First-principles data

Q: What does r²SCAN+U give for B2 Ni1 O6 Sn1 in R-3 (remark: the magnetic order is undecided)?
A: The maximum local moment m_max is 1.74 Bohr magnetons, the saturation magnetic polarisation J_s is 0.25 T and the E(lowest non-FM order) − E(FM) is 0.0 meV per magnetic atom.

Task: estimate the DFT-r2SCAN result for Bi1 Mn2 O6 in P-31m.
Answer: maximum local moment m_max 2.42 Bohr magnetons, saturation magnetic polarisation J_s 0.00 T and E(lowest non-FM order) − E(FM) -23 meV per magnetic atom

Task: estimate the DFT-r2SCAN result for Cs8 F48 H8 Hg7 Tc1 in Cm (remark: the magnetic order is undecided).
Answer: maximum local moment m_max 1.05 Bohr magnetons, saturation magnetic polarisation J_s 0.03 T, absolute value of the spin polarization at E_F 82 % and E(lowest non-FM order) − E(FM) 0.0 meV per magnetic atom

Task: estimate the r²SCAN+rVV10 result for Cu3 S3 V1 in P4₂/mnm.
Answer: maximum local moment m_max 1.17 Bohr magnetons, saturation magnetic polarisation J_s 0.00 T, absolute value of the spin polarization at E_F 0.00 % and E(lowest non-FM order) − E(FM) -70 meV per magnetic atom

Task: estimate the DFT-r2SCAN result for C1 Mg2 Sc2 in R-3m (remark: the magnetic order is undecided).
Answer: maximum local moment m_max 0.10 Bohr magnetons, saturation magnetic polarisation J_s 0.07 T and absolute value of the spin polarization at E_F 5 %

Q: What does DFT-r2SCAN give for Ba2 Li7 N4 Ni1 in Imm2 (remark: the magnetic order is undecided)?
A: The maximum local moment m_max is 0.71 Bohr magnetons, the saturation magnetic polarisation J_s is 0.06 T, the absolute value of the spin polarization at E_F is 80 % and the E(lowest non-FM order) − E(FM) is 1 meV per magnetic atom.

Task: estimate the DFT-r2SCAN result for O4 Re1 Ti1 in C2/m.
Answer: maximum local moment m_max 0.78 Bohr magnetons, saturation magnetic polarisation J_s 0.00 T and E(lowest non-FM order) − E(FM) -119 meV per magnetic atom

Q: What does r²SCAN+U give for pyrophanite (manganese titanate) in R-3?
A: The maximum local moment m_max is 4.16 Bohr magnetons, the saturation magnetic polarisation J_s is 0.00 T and the E(lowest non-FM order) − E(FM) is -29 meV per magnetic atom.
In experiments on it, the ordered moment is 4.55 μB (I, for Mn, neutron diffraction).

Q: What does DFT-r2SCAN give for Ti2FeNi in Fm-3m?
A: The maximum local moment m_max is 1.59 Bohr magnetons, the saturation magnetic polarisation J_s is 0.23 T, the absolute value of the spin polarization at E_F is 22 % and the E(lowest non-FM order) − E(FM) is 15 meV per magnetic atom.

Task: estimate the DFT-r2SCAN result for B20 iron germanide.
Answer: maximum local moment m_max 2.26 Bohr magnetons, saturation magnetic polarisation J_s 0.00 T, absolute value of the spin polarization at E_F 0.00 % and E(lowest non-FM order) − E(FM) -16 meV per magnetic atom
In the lab, it shows an ordered moment of 1 μB (for Fe) and a net moment of 0.5 μB/atom (on a bulk sample).

Q: What does r²SCAN+U give for CuFeV4O12 in C2 (remark: the magnetic order is undecided)?
A: The maximum local moment m_max is 3.97 Bohr magnetons, the saturation magnetic polarisation J_s is 0.00 T and the E(lowest non-FM order) − E(FM) is 0.0 meV per magnetic atom.

Q: What does r²SCAN+U give for YCu3CrTc3O12 in R-3?
A: The maximum local moment m_max is 2.35 Bohr magnetons, the saturation magnetic polarisation J_s is 0.17 T and the E(lowest non-FM order) − E(FM) is -165 meV per magnetic atom.

Q: What does DFT-r2SCAN give for Mg3 N4 Tc1 in Pmn2₁?
A: The maximum local moment m_max is 0.48 Bohr magnetons, the saturation magnetic polarisation J_s is 0.11 T, the absolute value of the spin polarization at E_F is 100 % and the E(lowest non-FM order) − E(FM) is 14 meV per magnetic atom.

Q: What does DFT-r2SCAN give for U2PdGa3 in P6/mmm?
A: The maximum local moment m_max is 2.58 Bohr magnetons, the saturation magnetic polarisation J_s is 0.25 T and the absolute value of the spin polarization at E_F is 34 %.

Task: estimate the DFT-r2SCAN result for Ca1 Mn3 Sc5 in P2/m.
Answer: maximum local moment m_max 3.33 Bohr magnetons, saturation magnetic polarisation J_s 0.08 T and absolute value of the spin polarization at E_F 15 %

Q: What does DFT-r2SCAN give for Bi3 O11 Pd3 in Pn-3 (remark: the magnetic order is undecided)?
A: The maximum local moment m_max is 0.08 Bohr magnetons, the saturation magnetic polarisation J_s is 0.05 T and the absolute value of the spin polarization at E_F is 25 %.